DFT results

PET-OMAD-S+D3(BJ) (machine-learned potential) gives pyrochlore Sc2Si2O7 (Fd-3m) (at 8 GPa) (remark: without LO-TO splitting) a highest Γ-point phonon frequency of 903 1/cm. Experiment gives unstrained ZnV2O6 (C2/m) a highest zone-centre phonon of 914 cm⁻¹ (powder, Raman). DFT-PBEsol predicts that ZnV2O6 (zinc metavanadate) (C2) (+1.5% biaxial strain in the (100) plane, other dimensions held) (remark: without LO-TO splitting) has a highest Γ-point phonon frequency of 986 1/cm. DFT-PBEsol gives TaSbO5 (P4/n) (remark: without LO-TO splitting) a highest Γ-point phonon frequency of 884 1/cm. rVV10 gives I2Br (C2) (+3% uniaxial strain along [010], other dimensions held) (remark: without LO-TO splitting) a highest Γ-point phonon frequency of 156 1/cm. DFT-r2SCAN gives Al2B4N3P3 (C222) (-1.5% uniaxial strain along [100]) (remark: without LO-TO splitting) a highest Γ-point phonon frequency of 903 1/cm. PET-OMAD-S (machine-learned potential) gives RbKNaP (P6_3mc) (remark: without LO-TO splitting) a highest Γ-point phonon frequency of 175 1/cm. DFT-r2SCAN gives CoRh2Zn (Cmmm) (on the lattice of IrRh2Zn) (remark: doubtful; without LO-TO splitting) a highest Γ-point phonon frequency of 236 1/cm. DFT-PBEsol predicts that PNO (Cc) (+3% biaxial strain in the (001) plane) (remark: without LO-TO splitting) has a highest Γ-point phonon frequency of 1292 1/cm. DFT-PBEsol gives GeP2 (germanium diphosphide) (Pa-3) (at 4 GPa) (remark: without LO-TO splitting) a highest Γ-point phonon frequency of 484 1/cm. DFT-r2SCAN predicts that Cs2KRhF6 (Fm-3m) (remark: without LO-TO splitting) has a highest Γ-point phonon frequency of 536 1/cm. DFT-r2SCAN gives Ir2CuZn (P4mm) (remark: without LO-TO splitting) a highest Γ-point phonon frequency of 224 1/cm. DFT-r2SCAN gives HfZrN2O (I4mm) (remark: without LO-TO splitting) a highest Γ-point phonon frequency of 790 1/cm. SevenNet-l3i5 (machine-learned potential) predicts that Ti5NbCo6 (Immm) (remark: doubtful: it relaxed to a cell whose proportions differ from the given one's by over 8%; without LO-TO splitting) has a highest Γ-point phonon frequency of 205 1/cm. PET-OMat-S (machine-learned potential) predicts that HfZr2Pd (P4/mmm) (remark: without LO-TO splitting) has a highest Γ-point phonon frequency of 175 1/cm. DFT-r2SCAN predicts that KAgZrSeS2 (P2_1/m) (remark: without LO-TO splitting) has a highest Γ-point phonon frequency of 309 1/cm. DFT-HSE06 predicts that Ti2Ir3CuSi4 (P-4m2) (remark: without LO-TO splitting) has a highest Γ-point phonon frequency of 452 1/cm. SevenNet-0 (machine-learned potential) predicts that ZrZnIn2 (P4/mmm) (at 1.5 GPa) (remark: without LO-TO splitting) has a highest Γ-point phonon frequency of 176 1/cm. DFT-r2SCAN gives AgGaCl3Br (P1) (-1% uniaxial strain along [100]) (remark: without LO-TO splitting) a highest Γ-point phonon frequency of 360 1/cm. As measured, Ba3Co(CN)3 (P63/m) has a highest zone-centre phonon of 1696 cm⁻¹ (Raman). DFT-r2SCAN gives Ba3Co(CN)3 (P6_3/m) (remark: without LO-TO splitting) a highest Γ-point phonon frequency of 1755 1/cm. DFT-r2SCAN gives CrP4 (chromium tetraphosphide) (C2/c) (remark: without LO-TO splitting) a highest Γ-point phonon frequency of 518 1/cm. MACE-MPA-0 (machine-learned potential) predicts that WCoPt2 (I4/mmm) (remark: without LO-TO splitting) has a highest Γ-point phonon frequency of 202 1/cm. DFT-PBEsol gives MgMoNi2C (P4/mmm) (on the lattice of MgFeNi2C) (remark: without LO-TO splitting) a highest Γ-point phonon frequency of 1021 1/cm. DFT-r2SCAN predicts that BaYCuO3 (Cmcm) (remark: without LO-TO splitting) has a highest Γ-point phonon frequency of 661 1/cm. r2SCAN+rVV10 gives CaAu2SnS4 (I222) (remark: has imaginary modes; without LO-TO splitting) a highest Γ-point phonon frequency of 353 1/cm. DFT-r2SCAN predicts that YCuHfS4 (Imma) (remark: without LO-TO splitting) has a highest Γ-point phonon frequency of 356 1/cm. DFT (LDA) predicts that InB2NSb2 (P3m1) (remark: without LO-TO splitting) has a highest Γ-point phonon frequency of 898 1/cm. DFT-HSE06 gives Li2ZnGeO4 (lithium zinc germanate) (Pc) (remark: without LO-TO splitting) a highest Γ-point phonon frequency of 763 1/cm. DFT-PBEsol predicts that Bi2S3 (P21/m) (on the lattice of Bi2Se3) (remark: without LO-TO splitting) has a highest Γ-point phonon frequency of 259 1/cm. DFT-PBEsol predicts that TaIr2Cu (I4/mmm) (+1.6% biaxial strain in the (001) plane, other dimensions held) (remark: without LO-TO splitting) has a highest Γ-point phonon frequency of 192 1/cm. DFT-r2SCAN gives Mg6Ge2Si (Immm) (remark: without LO-TO splitting) a highest Γ-point phonon frequency of 317 1/cm. DFT-r2SCAN predicts that ZrTi7N8 (Fm-3m) (remark: without LO-TO splitting) has a highest Γ-point phonon frequency of 662 1/cm. DFT-PBEsol gives InGa3NSb3 (Cm) (remark: without LO-TO splitting) a highest Γ-point phonon frequency of 610 1/cm.